Computed values

Q: What does r2SCAN+D3(BJ) give for an ultrathin sheet of CdBr2 (cadmium bromide) (No. 186) (4-layer stack)?
A: The cleavage energy is 0.21 J/m^2.

Task: estimate the r²SCAN result for the (0001) face of RuB (ruthenium monoboride) (No. 187) (outermost layer B, subsurface Ru).
Answer: WF 4.11 eV

Task: estimate the r²SCAN result for GeSe4Zn2 (No. 82).
Answer: germanium electric field gradient (Vzz) -0.031 ×10²¹ V/m², EFG asymmetry parameter η at the Ge site 0.00, magnitude of e²qQ/h at the Ge site 0.147 MHz, highest nuclear quadrupole resonance frequency of germanium 0.025 MHz, selenium electric field gradient (Vzz) 29.3 ×10²¹ V/m² and EFG asymmetry parameter η at the Se site 0.61

Q: What does r²SCAN give for Al7Hf (No. 225)?
A: The bulk elastic modulus is 100 GPa.

Q: What does r²SCAN give for CrO6SeTl (No. 149)?
A: The selenium electric field gradient (Vzz) is 2.11 ×10²¹ V/m², the EFG asymmetry parameter η at the Se site is 0.05, the oxygen electric field gradient (Vzz) is 14.1 ×10²¹ V/m², the EFG asymmetry parameter η at the O site is 0.78, the magnitude of e²qQ/h at the O site is 8.76 MHz and the highest nuclear quadrupole resonance frequency of oxygen is 2.40 MHz.

Q: What does PET-OMAD-S (machine-learned potential) give for ordered Sc4Al0.5In0.5BiN2 (No. 44) (+3% (001) biaxial strain)?
A: The V/N is 17.4 Å³/atom.

Q: What does r²SCAN give for Ag3Br2Cl6Tc (No. 12)?
A: The total magnon bandwidth W_mag is 70 meV.

Task: estimate the HSE result for ordered TlAuSe1.5S0.5 (No. 38).
Answer: ΔHf -0.22 eV/atom

Task: estimate the r²SCAN result for Y2InAlC (P4/mmm).
Answer: calculated band-gap energy 0.00 eV

Q: What does HSE give for a Cd antisite on the Te site (Cd_{Te}) in sphalerite-type cadmium telluride?
A: The zero-phonon line for hole capture in charge state +1 is 1.08 eV, the structural relaxation energy after a defect of charge +1 captures a hole is 0.52 eV, the mean phonon energy Eph for capture of a hole by the +1 charge state is 11 meV, the lower bound on the Huang–Rhys factor S for hole capture in charge state +1 is 47.4, the ΔEb (classical, nonradiative hole capture, q = +1) is 0.15 eV and the peak emission energy Eem for hole capture at charge +1 (if radiative) is 0.56 eV.

Task: estimate the r²SCAN result for C6K2RuTi (No. 225) (cell parameters taken from K2TiRuO6).
Answer: avg. NN distance rNN 2.097 Å and ⟨dNN⟩ (C site, 2-fold coordination) 1.938 Å

Task: estimate the r²SCAN result for Pt2Zn3Al (Fd-3m).
Answer: elastic stiffness constant C11 217 GPa, elastic stiffness constant C12 103 GPa and elastic stiffness constant C44 33.9 GPa

Task: estimate the r²SCAN result for Mo4Nb2TaW2 (No. 12).
Answer: elastic stiffness constant C11 377 GPa, elastic stiffness constant C12 155 GPa, elastic stiffness constant C13 211 GPa, elastic stiffness constant C22 439 GPa, elastic stiffness constant C23 163 GPa and elastic stiffness constant C33 394 GPa

Q: What does r2SCAN with HSE06 band edges give for an Er-on-Y substitution (Er_{Y}) in yttrium aluminum garnet (YAG) (in the growth regime where the defect forms most readily)?
A: The formation energy at the VBM for charge state 0 is 0.11 eV.

Q: What does HSE give for magnesium-site samarium in rhombohedral Mg3WO6 (R-3) (remark: further charges may be stable; 4f levels left out)?
A: The (+1/0) defect level above the top of the valence band is 3.94 eV and the (+1/0) defect level below the bottom of the conduction band is 0.86 eV.

Task: estimate the r2SCAN+U result for Ce2O4SeSi (No. 57).
Answer: density of states effective mass for electrons 14 m0, effective density of states at the conduction band edge at 300 K 1.4e+21 cm⁻³, energy separation to the next conduction band of the same spin 0.00 eV, energy separation to the opposite-spin conduction band minimum 0.79 eV, hole effective mass mh* 20 m0 and hole DOS effective mass 6.3 m0

Q: What does HSE give for ZnF3 (R-3c)?
A: The highest Zn on-site moment magnitude within atom-centered spheres is 0.28 μB and the highest F on-site moment magnitude within atom-centered spheres is 0.25 μB.

Task: estimate the r²SCAN result for Li2O6PbU (No. 146).
Answer: average atomic basin volume of lithium from Bader analysis 3.2 Å3, average atomic basin volume of lead from Bader analysis 13.8 Å3, average atomic basin volume of uranium from Bader analysis 14.2 Å3 and average atomic basin volume of oxygen from Bader analysis 14.5 Å3

Q: What does r²SCAN give for Nb2SiV3 (No. 194)?
A: The average net Bader charge per Nb atom is 0.52 e, the average net Bader charge per V atom is 0.11 e and the average net Bader charge per Si atom is -1.38 e.

Q: What does r²SCAN give for Sc6FeRu5 (Immm)?
A: The n(Sc 3d) per atom summed over filled states is 1.8, the DOS-weighted average of E − EF over occupied Sc 3d states is -1.84 eV, the n(Fe 3d) per atom summed over filled states is 6.6, the DOS-weighted average of E − EF over occupied Fe 3d states is -2.52 eV, the n(Ru 4d) per atom summed over filled states is 7.6 and the DOS-weighted average of E − EF over occupied Ru 4d states is -1.76 eV.

Q: What does r²SCAN give for hexagonal Mn3Sn (P63/mmc)?
A: The PDOS(EF) of manganese 3d orbitals per eV per atom of Mn is 0.71, the PDOS(EF) of tin 5s orbitals per eV per atom of Sn is 0.035 and the PDOS(EF) of tin 5p orbitals per eV per atom of Sn is 0.31.

Task: estimate the r²SCAN result for rynersonite (calcium metatantalate).
Answer: energy separation between the two highest valence bands 0.00 eV

Task: estimate the r2SCAN+rVV10 with HSE06 band edges result for an Y-on-Th substitution (Y_{Th}) in Br6SrTh (No. 51) (remark: further charges may be stable).
Answer: (0/-1) defect level above the top of the valence band 0.90 eV and (0/-1) defect level below the bottom of the conduction band 2.91 eV

Q: What does r²SCAN give for ordered MgZr0.5Ti0.5 (No. 99)?
A: The ΔHf is 0.02 eV/atom.

Q: What does BLYP give for K4O3Pd2S3 (No. 8) (remark: doubtful)?
A: The effective mass of electrons is 1.42 m0.

Task: estimate the PBE0 result for the Sn–vacancy complex (Sn_{In}–V_{Zn}) in InGaZnO4 (IGZO) (No. 10) (ordered alloy phase) (remark: Sn_In–v_Zn can rearrange into a lower defect).
Answer: metastable (0/-1) defect level above the top of the valence band 1.22 eV

Q: What does r2SCAN+U give for CaPaMo2O8 (I-4)?
A: The slope of Eg versus pressure is -14.0 meV/GPa, the calculated band gap volume deformation potential is 1.50 eV, the calculated logarithmic volume derivative of the minimum direct bandgap is 1.53 eV, the fractional change in magnetic moment per fractional change in volume is 0.03 and the bulk modulus (K) is 107 GPa.

Task: estimate the r2SCAN+rVV10 result for C12H16CaCl2N4O4 (No. 15).
Answer: energy separation between the two highest valence bands 0.00 eV

Q: What does GGA-PBEsol give for Co2Ta (No. 227) (P = 12 GPa)?
A: The net spin moment is 0.15 μB/atom.

Task: estimate the r²SCAN result for Ge4La2PdRh (No. 38).
Answer: elastic stiffness constant C11 150 GPa, elastic stiffness constant C12 68.0 GPa, elastic stiffness constant C13 93.7 GPa, elastic stiffness constant C22 144 GPa, elastic stiffness constant C23 68.9 GPa and elastic stiffness constant C33 163 GPa

Experimentally, AlN (P63mc) has a volume of 10.43 Å³/atom (diffraction).
Q: What does r²SCAN give for AlN (aluminum nitride) (No. 225)?
A: The V/N is 8.2 Å³/atom.

Task: estimate the r2SCAN+rVV10 result for As4Ba2Ga2Mg (No. 12) (T/K = 300).
Answer: median phonon group velocity (heat-carrying modes, κ_max direction) 1.5 km/s and median relaxation time of heat-carrying phonons along the highest-κ direction 4.7 ps